With r2SCAN, we obtain for 3R-ScCuO2 (under biaxial strain of +4.5% in the (11-20) plane) a volume per atom of 13.6 A^3/atom. Measurements on unstrained ScCuO2 (R-3m) find a volume of 12.75 Å³/atom (diffraction).
Calculations on KAsSe2 in #9 with B3LYP yield a volume per atom of 36.2 A^3/atom. Experiment gives KAsSe2 (P1) a volume of 30.79 Å³/atom (diffraction).
Calculations on LiTl2AsBr6 in #148 with r2SCAN+rVV10 yield a volume per atom of 28.9 A^3/atom.
Calculations on Zr8NiPtAlGa in #89 (m/n superlattice, m = 1, n = 1) with r2SCAN yield a volume per atom of 20.0 A^3/atom.
Calculations on NaK2Br3 in #139 with TM yield a volume per atom of 32.0 A^3/atom.
With PET-MAD-S 1.6+D3(BJ) (machine-learned potential), we obtain for FrK2H3 in #164 a volume per atom of 26.1 A^3/atom.
Calculations on BaPdP2O7 in #62 with r2SCAN yield a volume per atom of 14.6 A^3/atom.
With r2SCAN, we obtain for wurtzite AlN in P63mc a volume per atom of 10.4 A^3/atom. Experiment gives AlN (P63mc) a volume of 10.43 Å³/atom (diffraction).
With r2SCAN+rVV10, we obtain for Rb3Tl2AgBr6 in #12 a volume per atom of 35.3 A^3/atom.
With r2SCAN, we obtain for AgGaSiO5 in Pnnm a volume per atom of 12.9 A^3/atom.
Calculations on Hg2Ga2IBr in Pmc21 with r2SCAN+rVV10 yield a volume per atom of 30.2 A^3/atom.
With r2SCAN+rVV10, we obtain for SrSc4Pt5 in #123 a volume per atom of 18.7 A^3/atom.